First-principles data

BiY$_{2}$O$_{2}$ (space group I4/mmm)
functional: MS-B86bl
density of states within about 0.4 eV of the Fermi level: 0.121 states/eV per atom

YCo3Cu2 (space group P6/mmm), neutral B interstitial, 36-atom cell
functional: BEEF-vdW
density of states within about 0.4 eV of the Fermi level: 0.816 states/eV per atom
spin polarisation near the Fermi level: -47.73 %
net spin moment of the cell: 21.39 μB
largest spin moment on one atom: 1.525 μB

ordered Sn$_{0.25}$Ge$_{0.6875}$Si$_{0.0625}$ (space group P3m1)
functional: r2SCAN meta-GGA
density of states within about 0.4 eV of the Fermi level: 0.126 states/eV per atom

TaMoCo3Al7 (space group P1), Si substituting for Al (next to 10 Al, 1 Mo and 1 Ta), 1 in 21
functional: r2SCAN+rVV10
density of states within about 0.4 eV of the Fermi level: 0.657 states/eV per atom

Ni2ZnPb4 (space group C2/m)
functional: HISS
density of states within about 0.4 eV of the Fermi level: 0.339 states/eV per atom

PtCuAl (space group P-3m1)
functional: r2SCAN meta-GGA
density of states within about 0.4 eV of the Fermi level: 0.322 states/eV per atom

BaNiSnGe2 (space group I4mm), Pt substituting for Ni, 1 in 5
functional: DFT (PBEsol)
density of states within about 0.4 eV of the Fermi level: 0.377 states/eV per atom

SnGe$_{3}$Si$_{10}$ (space group R3m), Sb-on-Ge substitution ($\mathrm{Sb_{Ge}}$) (site 2 of 3), 1 in 9
functional: r2SCAN meta-GGA
density of states within about 0.4 eV of the Fermi level: 0.154 states/eV per atom

α-iron disilicide, Co-on-Fe substitution ($\mathrm{Co_{Fe}}$), 12.5% Co
functional: PBEsol+SOC
density of states within about 0.4 eV of the Fermi level: 0.437 states/eV per atom
largest spin moment on one atom: 0.167 μB
largest orbital moment on one atom, in size: 0.006 μB

Sn$_{2}$Si$_{6}$C$_{5}$Ge$_{3}$ (space group Pm), neutral vacancy on the Si sublattice ($\mathrm{V_{Si}}$) (site 6 of 6), 32-atom cell
functional: DFT-LDA
density of states within about 0.4 eV of the Fermi level: 0.146 states/eV per atom

MnCr$_{3}$Se$_{8}$ (space group R-3m)
functional: DFT-LDA
density of states within about 0.4 eV of the Fermi level: 0.575 states/eV per atom
spin polarisation near the Fermi level: 63.69 %
largest spin moment on one atom: 2.907 μB

Zn$_{2}$CuPt$_{9}$ (space group P4/mmm), Au-on-Zn substitution ($\mathrm{Au_{Zn}}$), 25% Au
functional: HSE06 hybrid DFT
density of states within about 0.4 eV of the Fermi level: 0.626 states/eV per atom

Fe$_{3}$Pb$_{4}$O$_{8}$Br (space group P4/mmm), at 3 GPa
functional: DFT (PBEsol)
density of states within about 0.4 eV of the Fermi level: 0.407 states/eV per atom
spin polarisation near the Fermi level: -67.06 %
largest spin moment on one atom: 3.498 μB
measured: Fe3Pb4O8Br (P4/mmm) at ambient pressure: ordered moment 4.01 μB (for Fe, 10 K, neutron powder diffraction)

ZnMn$_{3}$C$_{2}$ (space group P6$_{3}$/mmc), spins ferromagnetic
functional: HSE06 hybrid DFT
density of states within about 0.4 eV of the Fermi level: 0.277 states/eV per atom
spin polarisation near the Fermi level: 7.82 %
largest spin moment on one atom: 3.118 μB

Co$_{3}$Fe$_{13}$ (space group P4/mmm)
functional: DFT (PBEsol)
density of states within about 0.4 eV of the Fermi level: 0.800 states/eV per atom
spin polarisation near the Fermi level: 16.20 %
largest spin moment on one atom: 2.496 μB

TiTa$_{3}$Zr$_{4}$Ge$_{4}$ (space group I-42m)
functional: HSE06 hybrid DFT
density of states within about 0.4 eV of the Fermi level: 0.393 states/eV per atom
shear modulus (Hill average): 82.56 GPa
Young's modulus (Hill average): 210.8 GPa
elastic constant C11: 348.6 GPa
elastic constant C12: 30.77 GPa
elastic constant C13: 82.60 GPa